hafnium trisulfide (space group P2₁/m), -4.5% strain applied along the [010] axis by HSE06+D3(BJ) -> computed band-gap energy 1.40 eV [experiment: unstrained HfS3 (P21/m): band gap 1.95 eV]
ordered W₀.₅Mo₀.₅Se₀.₅S₁.₅ (space group P3m1) by GW (G₀W₀@r²SCAN) -> computed band-gap energy 1.24 eV